{"formula": "WPtNi (110)", "sg": "I4mm", "case": "7.7 Å film", "xc": "GGA-PBEsol", "calculated energy gap [eV]": 0.00}
{"formula": "Sr3Zn2P4", "sg": "C2/m", "case": "on the lattice of Ba3Zn2P4", "xc": "HSE", "calculated smallest direct gap [eV]": 0.527}
{"formula": "CdPt5As", "sg": "P4/mmm", "case": "on the lattice of CdPt5P", "xc": "GGA-PBEsol", "wavenumber of the lowest-lying optical phonon at the Brillouin zone centre (negative if imaginary) [cm⁻¹]": 76.17}
{"formula": "Tl2Cu2GeTe4 (110)", "sg": "Fmm2", "case": "8.3 Å film", "xc": "HSE", "surface electron affinity χ [eV]": 4.02}
{"formula": "FeCuN", "sg": "P4/nmm", "xc": "HSE", "electronic DOS in a window of about ±0.2 eV centered on the Fermi energy [states/eV per atom]": 0.286, "degree of spin polarisation around EF [%]": -28.48, "maximum spin magnetic moment on a single atom [μB]": 3.739}
{"formula": "delafossite silver indium oxide", "case": "-3% uniaxial strain along [11-20]", "xc": "r²SCAN", "wavenumber of the lowest-lying optical phonon at the Brillouin zone centre (negative if imaginary) [cm⁻¹]": 78.79}
{"formula": "Ca2Pd6B", "sg": "P4/mmm", "xc": "r²SCAN", "optical absorption per unit volume of a small spherical particle in water between 400 and 700 nm [μm²/μm³]": 17, "optical absorption per unit volume of a small spherical particle in water between 700 and 1350 nm [μm²/μm³]": 4.2}
{"formula": "KAgCl4", "sg": "C2/c", "xc": "r2SCAN+rVV10 shifted to the HSE06 gap", "long-wavelength refractive index": 2.24, "clamped-ion dielectric permittivity ε(∞)": 5.02, "n(589 nm)": 3.19, "birefringence Δn at long wavelengths": 0.192, "birefringence (λ = 589 nm)": 0.769, "photon energy hν at the 1 per micron onset of direct absorption [eV]": 2.16}
{"formula": "InAl7N8", "sg": "Cm", "xc": "Meep, on r2SCAN with the gap of HSE06", "wire-grid extinction ratio (ER) at λ = 193 nm [dB]": 12.3, "transmittance of the wire-grid polariser at a wavelength of 193 nm [%]": 38}
{"formula": "InTi3S6", "sg": "R-3", "xc": "r²SCAN", "S quadrupolar coupling magnitude [MHz]": 1.87, "highest-frequency S NQR line [MHz]": 0.941}
{"formula": "Ti7Cl16", "sg": "P21/c", "xc": "r2SCAN+U", "ΔE_hull [meV/atom]": 13, "mass per unit volume [g/cc]": 2.68, "experimental value": "Ti7Cl16 (orthorhombic, Pnnm): density 2.96 g/cm³ (single crystal)"}
{"formula": "boron nitride (BN)", "sg": "Fmm2", "xc": "HSE06+D3", "calculated direct gap Eg^dir [eV]": 5.96, "mass per unit volume [g/cc]": 2.31, "energy relative to competing phases [meV/atom]": 31, "experimental value": "BN (cubic, F-43m): density 3.5 g/cm³ (298 K); BN (hexagonal layered, P63/mmc): smallest direct gap 6.36 eV (film, 300 K, photocurrent excitation spectroscopy)"}
{"formula": "ordered Mg2Si0.5Ge0.5", "sg": "R-3m", "xc": "r²SCAN", "remark": "without LO-TO splitting", "top zone-centre optical mode [cm⁻¹]": 294}
{"formula": "MnTaTe", "sg": "F-43m", "xc": "r2SCAN+rVV10", "magnetic moment [μB per atom]": 0.00}
{"formula": "BaLaPd10", "sg": "Pmmm", "xc": "r²SCAN", "bulk modulus B [GPa]": 122}
{"formula": "Sr3RhTiO7", "sg": "I4mm", "xc": "r²SCAN", "T_ord (mean field) [K]": 647, "Curie-Weiss temperature θCW [K]": 647, "total magnon bandwidth W_mag [meV]": 707}
{"formula": "CaBiCrO5", "sg": "P21/c", "xc": "r2SCAN+U", "Cr magnetic moment [μB]": 0.79}
{"formula": "Cr4GeC2As", "sg": "P-6m2", "xc": "r²SCAN", "magnetic moment [μB per atom]": 0.01}
{"formula": "Nb2Fe2SnTe", "sg": "P-4m2", "case": "temperature: 300", "xc": "r2SCAN+rVV10", "c-axis κ_lat at 300 K from first-principles Boltzmann transport (r²SCAN) [W/(m K)]": 23.05}
{"formula": "Lu2Ag2Sn", "sg": "P4/mbm", "xc": "r²SCAN", "mass per unit volume [g/cc]": 10.14, "energy relative to competing phases [meV/atom]": 87, "E_coh [eV per atom]": 3.94, "DOS(EF) [per eV per atom]": 0.35}
{"formula": "Na2PdH4", "sg": "I4/mmm", "case": "carriers: electrons", "xc": "full matrix elements in PBEsol, on HSE06's bands", "electron mobility μe (full matrix elements) [cm2/V·s]": 43}
{"formula": "Cs2AgGaBr4Cl2", "sg": "I4/mmm", "xc": "r2SCAN+rVV10", "cell volume per atom [A^3/atom]": 29.5}
{"formula": "La8Ir3Te4Se", "sg": "R-3m", "case": "neutral lanthanum-on-iridium antisite defect (La_Ir), 32-atom cell, from the pure elements", "xc": "PET-OMat-S (machine-learned potential)", "defect formation energy [eV]": 3.71}
{"formula": "TiMnFeAl", "sg": "F-43m", "case": "double counting: fixed, bands: pbesol, kelvin: 600", "xc": "PBEsol+DMFT at 600 K with a fixed double counting", "magnetic-ion contribution to the states at the poorer edge of the DMFT gap (0 if there is no gap or a wide band sets it) [%]": 0.00}